Calculated properties

[r²SCAN+rVV10] a-Al26.8Y13.2O60 (remark: a learned potential made the glass; this method failed its lab check; its conductivities tend to be low): Allen-Feldman thermal conductivity at 100 K = 0.465 W/mK, Allen-Feldman thermal conductivity at 150 K = 0.683 W/mK, Allen-Feldman thermal conductivity at 200 K = 0.846 W/mK, Allen-Feldman thermal conductivity at 250 K = 0.965 W/mK, Allen-Feldman thermal conductivity at 400 K = 1.16 W/mK, Allen-Feldman thermal conductivity at 500 K = 1.23 W/mK
[DFT (r2SCAN)] YNi2Si(110) surface [Pnma], NSP calculation: WF = 3.59 eV
[hybrid DFT (HSE06)] Pb3SnSTe3 [R3m], [0001] axis strained uniaxially by +2%: lowest optical-branch frequency at the BZ center (negative for an imaginary mode) = 29.22 cm-1
[DFT (r2SCAN)] La3In7 [Cmmm]: Drude plasma frequency = 3.14 eV, vF,rms = 4.11 ×10⁵ m/s, figure of merit ρ0λ = 24.0 ×10⁻¹⁶ Ω m², smallest principal plasma frequency = 2.76 eV, maximum Drude plasma frequency = 3.74 eV, ρλ product along the best axis = 17.9 ×10⁻¹⁶ Ω m²
[r²SCAN+rVV10 and r²SCAN] Al2SbAs [I-42d] (remark: signs depend on the cell's orientation): piezo constant e14 = 0.07 C/m², piezo constant e36 = 0.08 C/m²
[TM] InSiTe3 [C2/m], sheet, 1 layer (remark: doubtful: it includes the strain energy of another functional's geometry): heat of formation = -0.20 eV per atom
[DFT (r2SCAN)] Ba2Pd3Sn [R-3m]: calculated band-gap energy (incl. SOC) = 0.00 eV
[DFT (r2SCAN)] ordered Mg0.5Cd0.5S [R3m], 300 K: upper cut-off frequency enclosing 50% of the integrated spectral thermal conductivity κ(ω) for 100 nm grains = 83 cm-1, upper cut-off frequency enclosing 90% of the integrated spectral thermal conductivity κ(ω) for 100 nm grains = 154 cm-1
[DFT (r2SCAN)] NiAs-type chromium antimonide: mean atomic volume = 20.9 Å³/atom; vs measured: volume = 19.88 Å³/atom (diffraction)
[DFT (r2SCAN)] Sc12Ni6Au [Im-3]: G-modulus = 28.2 GPa, Young's modulus E = 75.9 GPa, lateral contraction ratio ν = 0.35, ρ = 5.07 g cm⁻³, bulk modulus = 83.0 GPa, Ranganathan–Ostoja-Starzewski anisotropy index = 0.00
[PET-OMat-S (machine-learned potential)] HfRh6Ga [P4/mmm]: second-order elastic constant C44 = 126.7 GPa, Hill-averaged Poisson ratio = 0.326, polycrystalline longitudinal elastic wave velocity vl = 5.090 km/s, aggregate shear-wave velocity VS = 2.586 km/s, Debye temperature ΘD from the average sound velocity = 351.6 K
[DFT (r2SCAN)] VPdAu [C2/c]: elastic stiffness constant C46 = -20.7 GPa
[hybrid DFT (HSE06)] Nb2Mn3Ge [R-3m] (remark: doubtful): lowest optical-branch frequency at the BZ center (negative for an imaginary mode) = 31.18 cm-1
[DFT (r2SCAN)] FeCo3Ga2 [P4/mmm]: μ_0M_s = 0.86 T, electron spin polarisation at εF = 17 %
[DFT (r2SCAN)] Cs2RbPu3F12 [R-3m]: μ_0M_s = 0.40 T
[r²SCAN+U+rVV10] InSnVCl6 [P312]: effective valence band density of states (300 K) = 1.5e+20 cm⁻³, energy separation to the next valence band of the same spin = 0.04 eV, energy distance to the opposite-spin VBM = 0.18 eV
[DFT (r2SCAN)] NaNdS2 [R-3m]: elastic stiffness constant C11 = 104 GPa, elastic stiffness constant C12 = 28.5 GPa, elastic stiffness constant C13 = 22.8 GPa, elastic stiffness constant C33 = 60.5 GPa, elastic stiffness constant C44 = 23.8 GPa, elastic stiffness constant C14 = 2.4 GPa
[r²SCAN with HSE06 band edges] ZnAs2 (zinc diarsenide) [P43212], Se_{As} defect, at (0.0, 0.98, 0.87) on the 8b Wyckoff position: number of unpaired electrons in the +1 charge state = 0.00, number of unpaired electrons in the 0 charge state = 1, number of unpaired electrons in the -1 charge state = 0.00
[DFT (r2SCAN)] Sc2PtSi2 [P4/mbm]: Sc 3d PDOS per atom integrated over occupied states = 2.0, band center ε_3d − EF of occupied Sc states = -2.04 eV, Pt 5d PDOS per atom integrated over occupied states = 8.9, band center ε_5d − EF of occupied Pt states = -4.42 eV, Si 3p PDOS per atom integrated over occupied states = 3.1, band center ε_3p − EF of occupied Si states = -3.81 eV
[DFT (PBEsol)] CoScTe [F-43m]: calculated direct gap Eg^dir = 1.30 eV, calculated band-gap energy (incl. SOC) = 0.91 eV
[r²SCAN+U] Na3Cr2VO6 [C2/m]: electron effective mass = 3.40 mₑ
[r²SCAN+rVV10] Fr5CuSb2 [R-3m]: NN Cu–Sb separation = 2.49 Å, NN Fr–Cu separation = 3.84 Å, NN Fr–Sb separation = 3.89 Å, shortest Fr–Fr distance = 4.04 Å
[DFT (r2SCAN)] largely disordered NbPb on amorphous ZrO2 with 4.5 O/nm² between them (remark: a learned potential made the glass): vacuum work function of the separated metal slab = 4.485 eV
[optB88-vdW] 1T-PtSe2 [P-3m1]: heat of formation = -0.33 eV per atom
[DFT (r2SCAN)] LaPdAu3 [P21/m]: bulk resistivity times mean free path along the axis where the product is largest = 27.3 ×10⁻¹⁶ Ω m²
[DFT (r2SCAN)] ScZr2Cu2 [P4/mbm]: real part ε1 of the complex permittivity for 633 nm light = -4.9, imaginary part of the dielectric constant at a wavelength of 633 nm = 12
[DFT (r2SCAN)] Sr3WN3 [P63/m]: B0 = 61 GPa
[r²SCAN+U] CaCuMg30O32 [P4/mmm]: average volume of calcium atoms by Bader partitioning = 9.8 Å3, average volume of copper atoms by Bader partitioning = 8.7 Å3, average volume of magnesium atoms by Bader partitioning = 4.5 Å3, average volume of oxygen atoms by Bader partitioning = 14.1 Å3
[DFT (r2SCAN)] SrVH2O [I4/mcm]: convex hull distance ΔE_hull = 5 meV/atom, energy of cohesion = 4.20 eV per atom, ρ = 4.59 g cm⁻³
[DFT (r2SCAN)] AgCrSnS4 [Imma]: average phonon frequency of the Ag atoms = 85 cm-1, average phonon frequency of the Cr atoms = 226 cm-1, average phonon frequency of the Sn atoms = 135 cm-1, average phonon frequency of the S atoms = 261 cm-1
[r²SCAN+rVV10] a-Ta24.9Bi5.1O70 (remark: a learned potential made the glass): mass density = 7.77 g cm⁻³
[r²SCAN+rVV10] Fm-3m K2SiF6(111) on Fddd Ag2SO4(001): work of separation = 0.42 J m-2, minimum interfacial distance = 2.68 Å, interfacial dipole = -1.04 eV